How well do first-principles methods describe monoclinic Li2TiO3?

Formation energy
- lab: -1670.7 kJ/mol, or -2.8859 eV/atom (formation enthalpy, 298.15 K)
- lab: -1671 kJ/mol, or -2.886 eV/atom (formation enthalpy, 298.15 K, National Bureau of Standards selected value)
- lab: -1670 kJ/mol, or -2.884 eV/atom (formation enthalpy, 298 K, Kubaschewski's thermochemical tables)
- calculated, SevenNet-l3i5 (machine-learned potential): -2.641 eV/atom
- calculated, HSE: -2.755 eV/atom
- calculated, r²SCAN: -2.871 eV/atom
- calculated, r2SCANh: -2.898 eV/atom
- calculated, r2SCAN+rVV10: -2.928 eV/atom
- calculated, GGA-PBE: -2.667 eV/atom
- calculated, r2SCAN+U: -2.877 eV/atom

Lattice thermal conductivity at 300 K
- lab: 3 W/(m K) (thermal conductivity, polycrystal, 300 K, laser flash diffusivity and heat capacity)
- calculated, Boltzmann equation in r2SCAN: 3 W/(m K)
- calculated, Boltzmann equation in the hybrid HSE06, by the Boltzmann equation in HSE06: 2.72 W/(m K)
- calculated, r²SCAN: 3 W/(m K)

Density
- lab: 3.43 g/cm³
- calculated, HSE: 3.47 g/cm³
- calculated, GGA-PBE: 3.362 g/cm³
- calculated, r2SCAN+rVV10: 3.49 g/cm³
- calculated, r2SCAN+U: 3.44 g/cm³
- calculated, r2SCANh: 3.48 g/cm³
- calculated, r²SCAN: 3.46 g/cm³

Volume
- lab: 8.86 Å³/atom (diffraction)
- calculated, GGA-PBE: 9.031 Å³/atom
- calculated, r2SCAN+U: 8.83 Å³/atom
- calculated, r²SCAN: 8.79 Å³/atom
- calculated, SevenNet-l3i5 (machine-learned potential): 9.116 Å³/atom
- calculated, r2SCANh: 8.73 Å³/atom
- calculated, PET-MAD-S 1.6 (machine-learned potential): 8.784 Å³/atom
- calculated, HSE: 8.76 Å³/atom
- calculated, rigid-ion Morse (force field): 9.113 Å³/atom
- calculated, r2SCAN+rVV10: 8.69 Å³/atom

Static dielectric constant
- lab: 22 (ceramic, microwave frequency)
- calculated, r²SCAN: 30.4
- calculated, HSE: 30.6

Heat capacity at 300 K
- lab: 109.65 J/(mol K) (heat capacity, 298 K)
- lab: 109.9 J/(mol K) (heat capacity, 298.15 K)
- lab: 26.26 cal/(mol K) (heat capacity, 298 K)
- lab: 111 J/(mol K) (heat capacity, 298 K)
- calculated, a learned potential, quasi-harmonic to first order, at constant pressure, on a structure that the potential relaxed and DFT didn't: 115.8 J/(K mol Li2TiO3)